[HSE06 + SOC] Zn0.4375Cd0.5625Se/Zn0.25Mg0.75Se0.75Te0.25 on InP(001): conduction band lineup (Zn0.25Mg0.75Se0.75Te0.25 measured from Zn0.4375Cd0.5625Se) = 0.861 eV, valence band lineup (Zn0.4375Cd0.5625Se measured from Zn0.25Mg0.75Se0.75Te0.25) = 0.0629 eV, theoretical energy gap of Zn0.4375Cd0.5625Se = 1.68 eV, theoretical energy gap of Zn0.25Mg0.75Se0.75Te0.25 = 2.61 eV
[r2SCAN+D3(BJ)] InSiS3 in P-31m, No. 162, [1-100] axis strained uniaxially by +1%: volume = 21.8 Å³/atom
[DFT (r2SCAN)] MgSiO3 in Pbcn, No. 60: root-mean-square displacement of Mg along one axis at 298 K = 0.075 Å, root-mean-square displacement of Si along one axis at 298 K = 0.062 Å, root-mean-square displacement of O along one axis at 298 K = 0.081 Å
[DFT (r2SCAN)] PdSb in P2_1/m, No. 11: distance between the nearest palladium and antimony atoms = 2.76 Å
[r2SCANh+SOC] Ga2LaAg3O6 in C2/m, No. 12, [100] axis strained uniaxially by +2%: theoretical minimum direct band gap = 2.101 eV
[DFT (r2SCAN)] Au2La4O in Cmce, No. 64: hyperbolic window width = 0.00 eV, average interband ε₂ between 800 and 2500 nm = 33
[r2SCAN+rVV10] Hf4Ba5S13 in I4/mmm, No. 139: DOS effective mass m_d* of the conduction band = 0.71 m_e, effective conduction band density of states (300 K) = 1.5e+19 cm^-3, energy offset of the second conduction band from the first = 0.00 eV, valence-band hole effective mass = 1.7 m_e, hole DOS mass m_dh = 3.5 m_e, 300 K effective density of valence-band states N_V = 1.7e+20 cm^-3
[DFT (r2SCAN)] Ti4MoC5 in P63/mmc, temperature: 300, doping: 20: Fermi surface complexity factor at 300 K for an electron concentration of 10²⁰ cm⁻³ = 14.0, complexity factor (p-type, 10²⁰ carriers/cm³, 300 K) = 0.2, two-signed Seebeck coefficient S (T = 300 K) = 0.0 μV K⁻¹
[DFT (r2SCAN)] SnAlAgS4 in I-4, No. 82, constrained to the AgAlSnSe4 lattice: lowest optical phonon frequency at Γ (imaginary shown as negative) = 50.50 cm^-1, orientationally averaged electronic relative permittivity ε_r,∞ = 5.287, directionally averaged long-wavelength refractive index = 2.299
[r2SCAN+rVV10] NaRb2SbCl6 in Fm-3m, No. 225: average Bader charge of Rb = 0.90 e, average Bader charge of Na = 0.87 e, average Bader charge of Sb = 1.73 e, average Bader charge of Cl = -0.73 e
[DFT (r2SCAN)] KCuHfSe2S in Cmcm: volume = 22.8 Å³/atom
[MACE-MPA-0 (machine-learned potential)] ordered Hg0.5Cd0.5S0.75Te0.25 in P4mm, No. 99 (remark: without LO-TO splitting): highest optical phonon frequency at Γ = 269 cm^-1
[DFT (r2SCAN)] PtIrNi2 in R-3m, No. 166: distance between the nearest nickel and iridium atoms = 2.57 Å, distance between the nearest nickel and platinum atoms = 2.63 Å
[r2SCAN+rVV10 with HSE06 band edges] ML MoSSe (Se side down)/nickel (100) interface (remark: this method failed a lab check: a barrier's change between two contacts, against spectra): n-type barrier height = 0.936 eV, p-type barrier height = 1.011 eV
[evGW@r2SCAN] Ga2PAs in Pmc21: theoretical largest spacing between adjacent energy levels near the Fermi level = 1.741 eV, theoretical occupied-unoccupied gap = 1.741 eV [experimental value: Ga2PAs (alloy, F-43m): band gap 2.0 eV (300 K)]
[DFT (r2SCAN)] YCuW2O8 in P2/c: binding energy per atom relative to free atoms (SOC included) = 6.28 eV per atom
[r2SCAN, from the Fermi surface] Ga10MgLiO16 in C222_1, No. 20: ⟨ħω_p⟩ = 2.63 eV
[DFT (r2SCAN)] TiV3 in Cmmm, No. 65: volume = 14.2 Å³/atom
[DFT (r2SCAN)] Ni3CoGe4 in Pm, No. 6: ρλ product along the least favorable axis = 33.6 ×10⁻¹⁶ Ω m²
[r2SCAN+rVV10 shifted to the HSE06 gap] AlFeCs2Se4 in C2, No. 5: refractive index at 589 nm nearly parallel to a* = 2.20, refractive index for 589 nm light polarised parallel to the b-axis = 2.20, n (λ = 589 nm, E at 3° to c) = 2.47
[r2SCAN+rVV10] C7H5Cl2FN2O3 in P-1, No. 2: average Bader charge of C = 0.79 e, average Bader charge of H = 0.37 e, average Bader charge of O = -1.21 e, average Bader charge of N = -1.30 e, average Bader charge of Cl = -0.21 e, average Bader charge of F = -0.69 e
[r2SCAN shifted to the HSE06 gap] Zn2MoO7Se in P2_1, No. 4: refractive index for 589 nm light polarised parallel to the b-axis = 1.97, n (λ = 589 nm, E at 30° to c) = 1.97, index of refraction at 589 nm along a principal axis tilted 22° from a = 1.99
[DFT (r2SCAN)] La2CaS2F4 in I4/mmm, No. 139, T = 300 K: lattice thermal conductivity along the a axis = 4.4 W/mK, κ_lat (b axis) = 4.4 W/mK, κ_ph ∥ c = 2.5 W/mK
[GLLB-SC] HgSnSe2 in R3m, No. 160: harmonic mean of the directional hole effective masses = 0.351 m_e
[DFT (r2SCAN)] AlPd5Si in P4/mmm, No. 123: hyperbolic window width = 0.00 eV, average interband ε₂ between 800 and 2500 nm = 27
[r2SCAN+rVV10] R-3c Fe2O3(0001) on P63/mmc AgCoO2(0001): ideal work of separation = 1.56 J m-2, minimum interfacial distance = 2.11 Å, interface dipole barrier = -0.34 eV
[r2SCAN+U] Fe2Sr2BaO6 in I4/mmm, No. 139: bulk modulus = 116 GPa
[DFT (r2SCAN)] La3CO2 in Immm, No. 71: real part of the dielectric function at 633 nm = 0.96, imaginary part of the relative permittivity at 633 nm = 4.5
[r2SCAN + SOC] BaAsSe2 in C2: intrinsic conductivity per unit relaxation time (σ/τ) at T = 900 K = 0.0019 ×10¹⁸ per Ω m s
[rVV10] Zr4Se2Te3S3 in Cm: electronic DOS in a window of about ±0.4 eV centered on the Fermi energy = 0.185 states/eV per atom, shear modulus (VRH average) = 18.27 GPa, polycrystalline Young's modulus (Hill) = 45.20 GPa, Γ-point frequency of the computational cell's topmost phonon branch = 289.5 cm^-1, mixing energy relative to Zr2SeTe3 and Zr2SeS3 in the Pm structure = 14.85 meV per atom, Poisson's ratio (Voigt–Reuss–Hill average) = 0.237
[r2SCAN with HSE06 band edges] SrAlF5 in P21/c, Sm on Sr's site, site 4e at 0.18 0.22 0.36: PL band width W(300 K) for hole capture by the 0 state = 0.80 eV
[r2SCAN+rVV10] (100)-oriented YbCsI3 surface in Pnma, No. 62, thickness t = 8.6 Å (remark: doubtful: it includes the strain energy of another functional's geometry): surface energy σ = 0.28 J m-2